Values from experiment

formula, source, unit cell volume [Å³]
"CoAl2O4 (spinel, Fd-3m, 56 atoms per cell)", experimental, 532.2
"NaNbO3 (Pm-3m, Z = 1, diffraction)", experimental, 58.86
"Eu3Ag2 (P4/mbm, 10 atoms per cell, diffraction)", experimental, 323.2
"K2SrP4O12 (I-4, Z = 2, 296 K, diffraction)", experimental, 560.1
"LaPtSi (tetragonal, ordered derivative of alpha-ThSi2 type, I41md, 12 atoms per cell, powder, X-ray diffraction)", experimental, 262.4
"Rb3Li2GaMo4O16 (I-42d, Z = 4, 296 K, diffraction)", experimental, 1674
"YCrO3 (Pnma, 20 atoms per cell, powder XRD structure refinement)", experimental, 217.9
"C11H6O4 (P-1, Z = 2, 293 K, diffraction)", experimental, 432.7
"Zn3N2 (C-rare earth (bixbyite), Ia-3, Z = 16)", experimental, 924.9
"KInTe2 (I4/mcm, Z = 4)", experimental, 536.4
"Li2CaSi (Pmmn, Z = 2, 295 K, X-ray diffraction)", experimental, 168.6
"H9C4N (Pbca, Z = 8, 165 K, diffraction)", experimental, 924.1
"MgAu2F8 (P21/c, Z = 2, diffraction)", experimental, 308.5
"DyIr2Si2 (I4/mmm, 10 atoms per cell)", experimental, 160
"Na2MgP4H12O18 (P21/m, 74 atoms per cell, diffraction)", experimental, 774.3
"Ag3SI (R3, hexagonal axes, 15 atoms per cell, diffraction)", experimental, 349.1
"NbAlRu2 (Fm-3m, 16 atoms per cell, 295 K, powder X-ray diffraction)", experimental, 232.7
"LaSe (rock-salt, Fm-3m, 8 atoms per cell)", experimental, 222.5
"C7H13NO2 (P-1, 46 atoms per cell, 293 K, diffraction)", experimental, 371.3
"CeN (rocksalt, Fm-3m, 8 atoms per cell)", experimental, 126.7
"LaNiO3 (rhombohedral, R-3c, 30 atoms per cell, hexagonal axes)", experimental, 339.1
"NaCl (fcc, Fm-3m, 8 atoms per cell, 298 K)", experimental, 179.4
"NpNi2 (Laves phase, Fd-3m, 24 atoms per cell, polycrystal)", experimental, 357.6
"TmNiBi (F-43m, Z = 4, polycrystal, powder X-ray diffraction)", experimental, 258.6
"Sm2O3 (Ia-3, Z = 16, diffraction)", experimental, 1300
"LaPd3 (Pm-3m, Z = 1, diffraction)", experimental, 75.58
"NdOs4P12 (Im-3, 34 atoms per cell, X-ray diffraction)", experimental, 524.3
"RbH (Fm-3m, Z = 4, diffraction)", experimental, 220
"GeBi4Te7 (trigonal, P-3m1, 12 atoms per cell, XRD)", experimental, 393.1
"PbBi4Te7 (P-3m1, 12 atoms per cell, powder, X-ray diffraction)", experimental, 404.6
"KCu3S2 (C2/m, 24 atoms per cell, diffraction)", experimental, 437.4
"KLaTe2 (R-3m, hexagonal axes, 12 atoms per cell)", experimental, 459.1